First-principles data

Q: What does HSE06 give for Cs2CuCdBr6 (I4/mmm, #139)?
A: The sizes of the largest moments within atomic spheres (Cu) is 0.55 μB.

Task: estimate the HSE06 result for FeRuO4 (I4_1md, #109).
Answer: sizes of the largest moments within atomic spheres (Fe) 3.96 μB, sizes of the largest moments within atomic spheres (Ru) 1.51 μB and sizes of the largest moments within atomic spheres (O) 0.16 μB

Task: estimate the HSE06 result for Cs2NaMnI6 (P-3m1, #164).
Answer: sizes of the largest moments within atomic spheres (Mn) 4.42 μB

Q: What does HSE06 give for Y2NiMnO6 (P2_1/c, #14)?
A: The sizes of the largest moments within atomic spheres (Mn) is 2.70 μB and the sizes of the largest moments within atomic spheres (Ni) is 1.67 μB.
In experiments on it, the ordered moment is 3.12 μB (for Mn, 10 K, neutron powder diffraction) and the ordered moment is 1.77 μB (for Ni, 10 K, neutron powder diffraction).

Task: estimate the HSE06 result for NaLi2CeCl6 (R3, #146).
Answer: sizes of the largest moments within atomic spheres (Ce) 0.98 μB

Q: What does HSE06 give for CrSn2V3(PO4)6 (P1, #1)?
A: The sizes of the largest moments within atomic spheres (Cr) is 2.41 μB and the sizes of the largest moments within atomic spheres (V) is 1.54 μB.

Task: estimate the HSE06 result for LaMnO3 (R-3c, #167).
Answer: sizes of the largest moments within atomic spheres (Mn) 3.52 μB
Experimentally, LaMnO3 (Pnma) has an ordered moment of 3.7 μB (for Mn).

Q: What does HSE06 give for Ba5InTe6 (C2/m, #12)?
A: The sizes of the largest moments within atomic spheres (In) is 0.28 μB.

Task: estimate the HSE06 result for Ca2MnO3 (P-3m1, #164).
Answer: sizes of the largest moments within atomic spheres (Mn) 4.33 μB

Q: What does HSE06 give for Sr3Ti2VO9 (C2/m, #12)?
A: The sizes of the largest moments within atomic spheres (V) is 0.76 μB.

Q: What does HSE06 give for Y2MnGe4O12 (Cmme, #67)?
A: The sizes of the largest moments within atomic spheres (Mn) is 4.24 μB.

Q: What does HSE06 give for Na4Ni5(PO4)2(P2O7)2 (P21/c)?
A: The sizes of the largest moments within atomic spheres (Ni) is 1.74 μB.